Simulation summary

1. Sr3AgHClF3 (Imm2): r2SCAN net magnetization 0.00 μ_B/atom
2. MoO3 (Pc), holes: HSE06 + spin-orbit coupling maximum S²σ/τ at room temperature 15 ×10¹⁰ W/(m K² s), maximum S²σ/τ at 600 K 41 ×10¹⁰ W/(m K² s), maximum S²σ/τ at 900 K 52 ×10¹⁰ W/(m K² s)
3. La3Ni2Ga3 (P-62m): r2SCAN average Bader volume per La atom 22.6 Å³, average Bader volume per Ni atom 18.8 Å³, average Bader volume per Ga atom 24.4 Å³
4. Mg2Zn6S5Se3 (P3m1): r2SCAN mass per unit volume 4.044 g/cm3, avg. NN distance r_NN 2.375 angstrom, lattice constant a 3.923 angstrom, c 25.82 angstrom, mean bond length between the Mg site and its 4 nearest neighbours 2.485 angstrom
5. KCaBr3 (Pnma): r2SCAN+rVV10 cell volume per atom 32.4 Å3/atom
6. Ca2Ag2Ge (C2/c): r2SCAN reflectivity at 450 nm 57 %, reflectivity at 550 nm 58 %, reflectivity at 633 nm 59 %, reflectivity at 650 nm 59 %
7. RbMgBrCl2 (P4/mmm): r2SCAN+rVV10 shifted to the HSE06 gap zero-frequency electronic refractive index 1.72, high-frequency dielectric constant 2.97, n(589 nm) 1.75, birefringence Δn at long wavelengths 0.022, birefringence at 589 nm 0.024, V-number 44
8. Cs2P2SO5 (Imm2): r2SCAN cell volume per atom 23.8 Å3/atom
9. Co5ZnGa4 (P4/mmm): r2SCAN cell volume per atom 11.7 Å3/atom
10. Ba2NiIrGa6 (R-3m): r2SCAN Ba-site V_zz -7.43 ×10²¹ V/m², asymmetry parameter η of the Ba EFG tensor 0.00, Ba NQCC (absolute value) 42.4 MHz, highest-frequency Ba NQR line 21.2 MHz, Ni-site V_zz 2.72 ×10²¹ V/m², asymmetry parameter η of the Ni EFG tensor 0.00
11. ScTaC (Pmmn): r2SCAN elastic constant C44 96.7 GPa, elastic constant C55 37.3 GPa, elastic constant C66 128 GPa
12. ordered Ta0.5Nb0.5P (Pmm2), +1.5% (010) biaxial strain: PET-OMat-S (machine-learned potential) lowest zone-center optical phonon frequency (negative if imaginary) 78.64 cm⁻¹
13. ZrNi4Sn (F-43m), using the ZrNi4Zn cell parameters: PBEsol e-ph coupling constant 0.372, average distance an electron travels between collisions at room temperature 4.160 nm
14. Fe3Al (Immm): PBEsol current-weighted average electron MFP ⟨ℓ⟩ at room temperature 6.1 nm, net majority-spin polarisation of the electric current 67 %
15. RbLi2As (Fm-3m): AM05 lowest zone-center optical phonon frequency (negative if imaginary) 93.77 cm⁻¹, average high-frequency dielectric constant 8.070, direction-averaged n(0) 2.841, optical birefringence (extraordinary minus ordinary) 0.000
16. laitakarite (Bi4Se3): HSE06 + spin-orbit coupling σ/τ at zero doping and T = 300 K 34 ×10¹⁸ per Ω m s, σ/τ at zero doping and T = 600 K 34 ×10¹⁸ per Ω m s, σ/τ at zero doping and T = 900 K 36 ×10¹⁸ per Ω m s
17. Rh4GeSb3 (Pm): r2SCAN reflectivity at 450 nm 46 %, reflectivity at 550 nm 52 %, reflectivity at 633 nm 52 %, reflectivity at 650 nm 52 %
18. ZnGa2O4 (Imma), Cl(O) center, 8i site at (0.24, 0.25, 1.0): HSE06 ε(1+/0) − E_v 3.34 eV, E_c − ε(1+/0) 0.03 eV
19. SrSb2 (P21/m): r2SCAN+rVV10 Sr 4d PDOS at E_F (states/eV/Sr atom) 0.017, Sb 5s PDOS at E_F (states/eV/Sb atom) 0.004, Sb 5p PDOS at E_F (states/eV/Sb atom) 0.032
20. Mn2Fe (Cm): r2SCAN E_form 0.05 eV/atom
21. Sc3Si (P42/n): r2SCAN normalized volume derivative of the magnetic moment, (V/M)(dM/dV) 0.94, B 78.1 GPa
22. Y3GaO6 (Cmc21), -1% (001) biaxial strain: mBJ computed lowest direct bandgap 6.183 eV [experimental value: unstrained Y3GaO6 (Cmc21): band gap = 5.49 eV (powder, UV-visible absorption)]
23. stannite Cu2CdSnTe4, Mg(Cu) center: HSE06 ε(1+/0) − E_v 0.69 eV, E_c − ε(1+/0) 0.02 eV
24. Ca3Ag3Au2 (P-62m): r2SCAN electronic density of states N(E_F) with SO coupling 0.32 per eV per atom